DFT results

1. tetragonal CrFe14Al [No. 123]: DFT (r2SCAN) PDOS(EF) of chromium 3d orbitals per eV per atom of Cr 0.64, PDOS(EF) of iron 3d orbitals per eV per atom of Fe 0.53, PDOS(EF) of aluminum 3p orbitals per eV per atom of Al 0.25
2. a-(HfO2)0.824(Y2O3)0.176: r²SCAN+rVV10 (remark: a learned potential made the glass; this method failed its lab check; its conductivities tend to be low) Allen–Feldman κ at 600 K 0.990 W/(m·K)
3. orthorhombic Pb3Bi2S6 [No. 63]: DFT (r2SCAN) G_iso 18.2 GPa, aggregate Young's modulus 48.4 GPa, Poisson's ratio (polycrystalline average) 0.331, C11 90.4 GPa, C12 34.4 GPa, C13 26.3 GPa
4. rhombohedral Cd4SSe3 [No. 160], -1% (0001) biaxial strain: PET-OMat-S (machine-learned potential) (remark: without LO-TO splitting) ω_max(Γ) 260 1/cm
5. MoIr3O8 [R-3]: PBEsol+DMFT largest screened d-shell local moment in the paramagnetic phase 0.507 Bohr magnetons, maximum instantaneous local moment of a d shell 1.731 Bohr magnetons
6. In0.1875Al0.75Ga0.0625P/GaAs heterojunction, pseudomorphic on GaAs(001): HSE06 + SOC conduction band offset of the second layer with respect to the first layer 0.125 eV, valence band offset of the first layer with respect to the second layer -0.820 eV, calculated Eg(first layer) 1.999 eV, calculated Eg(second layer) 1.304 eV
7. trigonal HgAs2O6 [No. 162], mobile holes (h⁺): r²SCAN + SOC S (300 K, doping 1e+18 cm⁻³) 745 μV/K, S (300 K, doping 1e+19 cm⁻³) 546 μV/K, S (300 K, doping 1e+20 cm⁻³) 348 μV/K, S (300 K, doping 1e+21 cm⁻³) 154 μV/K
8. YZnAlGe2 [P3m1]: hybrid DFT (HSE06) calculated VBM–CBM gap 0.00 eV
9. Ag(111) on a TaB2(10-11) substrate: r²SCAN+rVV10 interfacial work of separation 2.02 J/m², shortest distance across the interface 2.30 Å, work function difference (film minus the substrate) -0.00829 eV
10. tetragonal La2Pt3AuZn4 [No. 115]: DFT (r2SCAN) L* 77, a* value 6, CIELAB b* 4, CIELAB chroma 7
11. cubic PtSbAs [No. 198]: DFT (r2SCAN) formation energy per atom -0.56 eV/atom
12. CaHfSiO5 [C2/c]: hybrid DFT (HSE06) CBM effective mass 0.52 m₀
13. Ag6InGa12 [R-3m]: DFT (r2SCAN) ε′(633 nm) -31, ε2 at 633 nm 26
14. La-123 (Ba2LaCu3O7): DFT (r2SCAN) magnetic moment 0.00 μB per atom
15. monoclinic MgCr3O9 [No. 9]: r²SCAN+U volume per atom 15.3 Å³ per atom
16. tetragonal CeRu2Si2 [No. 139]: AM05 volume per atom 16.5 Å³ per atom; vs experiment: volume 17.15 Å³/atom (diffraction)